Computed values

Within r²SCAN, the Ba-Mg-In compound Ba2MgIn (space group Cmcm, no. 63) (remark: metallic, and in good metals electrons carry most of the heat) is found to have a B/G of 1.70, a compressional wave velocity of 3.00 km s⁻¹, a transverse speed of sound of 1.72 km s⁻¹, an average elastic wave velocity vm of 1.91 km s⁻¹, a θD of 168 K and a minimum lattice thermal conductivity κ_min of 0.31 W/mK.
lanthanum nickel oxide (La16Ni8O33) (space group I-4, no. 82) was studied in r2SCAN+U, where its shear modulus μ equals 67.7 GPa, its E equals 174 GPa, its Poisson coefficient equals 0.28, its density ρ equals 6.99 g/cc, its incompressibility K equals 131 GPa and its elastic anisotropy (universal index) equals 0.47.
Within HSE, Se vacancy in MgZnSe2 (space group R3m) (site 3a at 0 0 0.13) is found to have a (0/2+) level relative to the valence band maximum of 1.83 eV and a (0/2+) level's depth below the conduction band minimum of 0.93 eV.
ordered ZrW0.5Mo1.5 (space group R-3m, no. 166) was studied in r²SCAN (remark: metallic, and in good metals electrons carry most of the heat), where its Wiedemann–Franz estimate of κe at room temperature equals 58 W/mK, its B/G equals 2.95, its compressional wave velocity equals 5.46 km s⁻¹, its transverse speed of sound equals 2.64 km s⁻¹, its average elastic wave velocity vm equals 2.97 km s⁻¹, its θD equals 335 K and its minimum lattice thermal conductivity κ_min equals 0.86 W/mK.
lanthanum zinc gallium germanide (La2Zn3GaGe4) (space group P-4m2, no. 115) was studied in r²SCAN, where its plasma frequency ωp equals 5.01 eV, its r.m.s. Fermi speed equals 7.74 ×10⁵ m/s, its product of resistivity and mean free path equals 17.6 ×10⁻¹⁶ Ω m², its minimum plasma energy ħω_p equals 1.87 eV, its maximum plasma frequency equals 6.00 eV and its resistivity scaling figure of merit ρλ for the best axis equals 12.8 ×10⁻¹⁶ Ω m².
Within r2SCAN+rVV10, potassium holmium sulfide (KHoS2) (space group R-3m, no. 166) is found to have an electron effective mass m* of 0.54 mₑ.
As measured, Cu2O (Pn-3m) has a Debye temperature of 188 K. Cu2O (space group Pn-3m) was studied in r²SCAN, where its largest phonon frequency in the Brillouin zone equals 670 cm^-1, its highest zone-center longitudinal optical phonon frequency equals 670 cm^-1, its average phonon frequency equals 272 cm^-1, its θD (from mean phonon frequency) equals 521 K, its width of the largest phonon bandgap equals 166 cm^-1 and its zero-point vibrational energy equals 50.5 meV per atom.
The (101) face of Mn-Fe-Co compound Mn3FeCo4 (space group P4/mmm, no. 123) (outermost layer Fe, subsurface Co) was studied in r²SCAN, where its workfunction equals 3.94 eV.
Within r²SCAN, Zr4RhPt (space group Cmmm) is found to have an average volume per atom of 19.6 Å3/atom.
the La-Co-Ni compound LaCoNi (space group Imma, no. 74) was studied in r²SCAN, where its largest local spin moment inside an integration sphere equals 1.51 Bohr magnetons and its energy difference E_non-AM − EAM between the most stable non-altermagnetic and altermagnetic orders equals -252 meV per magnetic atom.
BaAlP2O8 (space group P-3m1) was studied in r2SCAN+D4, where its average volume per atom equals 13.4 Å3/atom.
Within r2SCAN+U+rVV10, InCrCl6 (space group C2) (at 300 K) is found to have a 100 × F_cubic/F_harmonic at classical thermal displacements of 18, a four-phonon share of heat-carrying phonon scattering in per cent of 11 and a 100 × κC/(κP + κC) of 3.
MnPuO4(OH)2 (space group Cm, no. 8) was studied in r2SCAN+U, where its mean Mn Bader volume equals 8.3 Å3, its mean Pu Bader volume equals 13.5 Å3, its mean O Bader volume equals 14.7 Å3 and its mean H Bader volume equals 1.4 Å3.
rubidium niobium fluoride (Rb3NbF6) (space group P-1, no. 2) was studied in r²SCAN, where its net magnetization equals 0.20 Bohr magnetons per atom.
TlGeVI6 (space group P312, no. 149) was studied in r2SCAN+U+rVV10, where its n(V 3d) per atom summed over filled states equals 3.7, its centroid of the occupied V 3d PDOS (E_VBM = 0) equals -1.09 eV, its n(I 5p) per atom summed over filled states equals 5.2 and its centroid of the occupied I 5p PDOS (E_VBM = 0) equals -2.02 eV.
Li3SrCaPN4 (space group P21, no. 4) was studied in an estimate of Ce³⁺'s light (PBEsol ΔSCF and a learned potential's force constants), where its estimated Ce³⁺ Stokes shift equals 0.49 eV and its predicted full width at half maximum of each of the two Ce³⁺ emission sub-bands at room temperature equals 290 meV.
Within r²SCAN, chromium nickel arsenide (Cr3NiAs4) (space group P2/m, no. 10) is found to have a net magnetization of 0.55 Bohr magnetons per atom.
La2RhIrB2N2 (space group P-4m2, no. 115) was studied in r²SCAN, where its N NQCC (absolute value) equals 0.422 MHz and its highest pure quadrupole resonance frequency of nitrogen equals 0.354 MHz.
Ni2Ag3 (space group R-3m) (on the lattice of Pt2Ag3) was studied in HISS, where its calculated E_gap equals 0.00 eV.
NaAuCl4 (space group C2/c) was studied in MACE-MPA-0 (machine-learned potential), where its formation energy from the elements equals -0.96 eV/atom.
Within r2SCAN+rVV10, C16H4F10N4 (space group P-1) is found to have a bulk modulus K of 16 GPa.
CsGaGeSe3 (space group Cmcm, no. 63) was studied in r2SCAN+SOC, where its SOC-corrected r2SCAN band gap equals 0.60 eV.
Within r2SCAN+rVV10, C32H26O8 (space group P-1) is found to have a calculated min. direct gap of 1.89 eV.
NaFe(SO4)F·2H2O (space group P21/m, no. 11) was studied in r2SCAN+U, where its n(Fe 3d) per atom summed over filled states equals 6.2, its centroid of the occupied Fe 3d PDOS (E_VBM = 0) equals -3.18 eV, its n(H 1s) per atom summed over filled states equals 0.4, its centroid of the occupied H 1s PDOS (E_VBM = 0) equals -9.11 eV, its n(S 3p) per atom summed over filled states equals 1.2 and its centroid of the occupied S 3p PDOS (E_VBM = 0) equals -7.76 eV.
Within r²SCAN, the (131) face of Lu-Ti-Pt compound Lu5TiPt6 (space group Amm2, no. 38) is found to have a surface formation energy of 1.29 J m-2.
The (010) surface of BaLaYHfO6 (space group P21) was studied in r²SCAN, where its surface formation energy equals 1.28 J m-2.
KZnSbTe3 (space group P21/m, no. 11) was studied in r2SCAN+rVV10, where its average volume per atom equals 34.0 Å3/atom.
Ag vacancy in Ag2Ga2TeSe3 (space group C2) was studied in DD-RSH-CAM, where its (-/0) level relative to the valence band maximum equals 0.04 eV and its (-/0) level's depth below the conduction band minimum equals 1.72 eV.
magnesium tantalum niobium oxide (MgTaNbO6) (space group P-31c, no. 163) was studied in r²SCAN, where its mean Mg Bader volume equals 5.2 Å3, its mean Ta Bader volume equals 8.9 Å3, its mean Nb Bader volume equals 8.8 Å3 and its mean O Bader volume equals 13.6 Å3.
Within HSE, TlCuAsO4 (space group C2/c, no. 15) is found to have a calculated E_gap of 3.38 eV.
cadmium indium aluminum oxide (CdInAlO4) (space group Cmcm, no. 63) (gap: HSE06, wavelength: 589, thickness: 500) was studied in an independent-particle absorption spectrum (r2SCAN, shifted to HSE06's gap), where its calculated absorption onset relative to the band gap equals 0.52 eV, its real refractive index (589 nm) equals 1.94 and its double refraction for 589 nm light equals 0.049.
Within r2SCAN with HSE06 band edges, Be vacancy in CdBeS2 (space group I-42d) (in the growth that favours it most) is found to have a defect formation energy ΔHD,q (q = +4, EF = EV) of 0.93 eV, a defect formation energy ΔHD,q (q = +3, EF = EV) of 0.94 eV, a defect formation energy ΔHD,q (q = +2, EF = EV) of 0.79 eV, a defect formation energy ΔHD,q (q = +1, EF = EV) of 1.64 eV, a defect formation energy ΔHD,q (q = 0, EF = EV) of 2.24 eV and a defect formation energy ΔHD,q (q = -1, EF = EV) of 3.37 eV.